Calculated properties

DFT-r2SCAN run on Y2Ag (Pnma, no. 62) finished: density of states at the Fermi energy = 0.89 per eV per atom
DFT-r2SCAN run on CuMgO2 (I41/amd), at 600 K finished: Λ_median of heat-carrying phonons = 43 nm, median velocity of the phonons responsible for heat conduction = 3.8 km/s, median relaxation time of heat-carrying phonons = 7.0 ps
DFT-PBEsol run on CsMgCl3 (Pm-3m, no. 221), at the lattice parameters of CsCdCl3 finished: calculated smallest direct gap = 3.909 eV [measured: unstrained CsMgCl3 (P63/mmc): band gap 8.5 eV]
r2SCAN+U run on KNiGa2(PO4)3·2H2O (C2/c) finished: number of electrons in occupied 3p states per K atom = 6.0, occupied K 3p band center relative to the valence band maximum = -11.43 eV, number of electrons in occupied 3d states per Ni atom = 8.2, occupied Ni 3d band center relative to the valence band maximum = -2.04 eV, number of electrons in occupied 4s states per Ga atom = 0.5, occupied Ga 4s band center relative to the valence band maximum = -7.69 eV
r2SCAN with spin–orbit coupling run on CaCuScSeS2 (Cmcm), holes (remark: The undoped crystal's own electrons and holes change the coefficient by 10 μV/K or more up to 10¹⁸ per cm³ at 900 K, and the second set's often at heavier doping and lower temperature too. Those values hang on the gap, and on giving electrons and holes the same relaxation time. r2SCAN usually makes a gap too narrow. HSE06 gives these bands a gap of 1.64 eV) finished: maximum PF/τ at 300 K with a Seebeck coefficient of at least 100 μV/K in magnitude = 11 ×10¹⁰ W/(m K² s)
r2SCAN with spin–orbit coupling run on Pd(AsF6)Br (P1) finished: SOC-induced valence-band spin splitting = 10 meV, SOC-induced conduction-band spin splitting = 6 meV, linear spin-splitting coefficient of the conduction band = 0.60 eV Å
DFT-r2SCAN run on Cu6ZnO8 (Fm-3m, no. 225) finished: shear modulus of elasticity = 35.5 GPa, tensile modulus = 98.7 GPa, ν = 0.39, mass per unit volume = 5.22 g/cc, modulus of hydrostatic compression = 152 GPa, universal anisotropic index = 0.11
DFT-PBEsol run on MgCd2Zn2O5 (P1, no. 1), -3% (001) biaxial strain (remark: doubtful: it relaxed to a cell whose proportions differ from the given one's by over 8%) finished: electron band mass = 0.11 m_e
DFT-r2SCAN run on Ca2Ir2Sn3 (C2/m, no. 12) finished: ρ × λ (worst axis) = 29.7 ×10⁻¹⁶ Ω m²
r2SCAN+U shifted to the HSE06 gap run on NaFe3V3O12 (P1, no. 1) finished: calculated absorption edge offset above Eg = 0.07 eV, optical absorption edge at 10 μm⁻¹ (direct transitions only) = 3.53 eV, direct-transition absorption coefficient α(589 nm) = 1.4 per μm, theoretical maximum power conversion efficiency of a 0.5 μm thick solar cell from direct absorption = 23.8 %
the RPA on formation and cohesion (on r2SCAN's orbitals) run on InAlSi2S6 (R3) finished: cohesive energy E_coh from ACFDT-RPA = 3.94 eV/atom
r2SCAN+rVV10 run on non-crystalline 90.7TiO2·9.3Bi2O3 (remark: a learned potential made the glass; this method failed its lab check; its conductivities tend to be low) finished: κAF at 100 K = 0.455 W m⁻¹ K⁻¹, κAF at 150 K = 0.677 W m⁻¹ K⁻¹, κAF at 200 K = 0.839 W m⁻¹ K⁻¹, κAF at 250 K = 0.954 W m⁻¹ K⁻¹, κAF at 400 K = 1.14 W m⁻¹ K⁻¹, κAF at 500 K = 1.20 W m⁻¹ K⁻¹
DFT-PBEsol run on delta-Pd2Al3, under uniaxial strain of +2% in the [1-100] direction finished: cell volume per atom = 15.9 Å³ per atom
r2SCAN+rVV10 run on non-crystalline 45.9Ta2O5-27.5La2O3-10.1Nb2O5-16.5TiO2 (mol%) (remark: a learned potential made the glass) finished: harmonic vibrational heat capacity per unit mass at 100 K = 0.148 J/g·K, harmonic vibrational heat capacity per unit mass at 150 K = 0.214 J/g·K, harmonic vibrational heat capacity per unit mass at 200 K = 0.264 J/g·K, harmonic vibrational heat capacity per unit mass at 250 K = 0.302 J/g·K, harmonic vibrational heat capacity per unit mass at 300 K = 0.330 J/g·K, harmonic vibrational heat capacity per unit mass at 400 K = 0.366 J/g·K
HISS run on AlB4NP4 (R3m, no. 160), at 20 GPa finished: density of electronic states g(E) within roughly 0.2 eV on either side of the Fermi level = 0.131 states/eV per atom
DFT-PBEsol run on NiAgZn4 (C2/m, no. 12) finished: cell volume per atom = 13.5 Å³ per atom
r2SCAN+U+rVV10 run on AgFeBrCl3 (P1, no. 1) finished: average Bader volume per Ag atom = 23.2 Å3, average Bader volume per Fe atom = 11.5 Å3, average Bader volume per Br atom = 36.1 Å3, average Bader volume per Cl atom = 31.4 Å3
DFT-r2SCAN run on La4MgZn2 (R-3m, no. 166) finished: volume-normalized absorption cross section of a small nanosphere in water (400–700 nm) = 19 μm²/μm³, volume-normalized absorption cross section of a small nanosphere in water (700–1350 nm) = 5.8 μm²/μm³
r2SCAN+rVV10 run on CdAs2 (I4122, no. 98), hole self-trapping (remark: no self-trapped carrier was found) finished: energy gain upon self-trapping = 0.00 eV
r2SCAN+rVV10 shifted to the HSE06 gap run on C12H11N3O2 (P-1, no. 2) finished: long-wavelength limit of the optical refractive index n∞ = 1.85, electronic part of the relative permittivity (εel) = 3.44, refractive index at 589 nm = 1.94, long-wavelength birefringence = 0.654, birefringence at 589 nm = 0.811, optical absorption edge at 1 μm⁻¹ (direct transitions only) = 3.63 eV
DFT-HSE06 run on HfTi4N4 (001) surface (I4/m, no. 87), d_slab = 4.2 Å finished: work function = 2.58 eV
DFT-r2SCAN run on Y6RhAu5 (Immm) finished: ε′(633 nm) = -2.7, dielectric loss factor ε″ at 633 nm wavelength = 5.4
r2SCAN+rVV10 run on Sr2CaZn2Ge2 (R-3m, no. 166) finished: ε′(633 nm) = 10, dielectric loss factor ε″ at 633 nm wavelength = 12
r2SCAN+rVV10 run on KRhHCl6 (P1) finished: ΔEf = -1.04 eV/atom